Formula; Symmetry; Case; Method; Result; measured
intermetallic Mg₁₄FeZn; #38; -; r2SCAN; total magnetic moment per atom 0.00 Bohr magnetons per atom; -
Sr₂CaBN₃; #123; -; PBEsol; "Hill shear modulus 26.09 GPa; Young's modulus E in the Hill approximation 70.23 GPa; elastic constant C11 151.3 GPa; elastic constant C12 40.12 GPa; elastic constant C13 50.44 GPa"; -
A15 V₃Sn; -; -1% strain applied along the [110] axis; PET-MAD-S 1.6 (machine-learned potential); "E(ε) − E(0) 0.638 meV/atom; uniaxial stress (tension positive) -1.310 GPa"; -
GdTaO4; P2/c; -; r2SCAN; cell volume per atom 12.6 Å³/atom; volume = 12.61 Å³/atom (diffraction)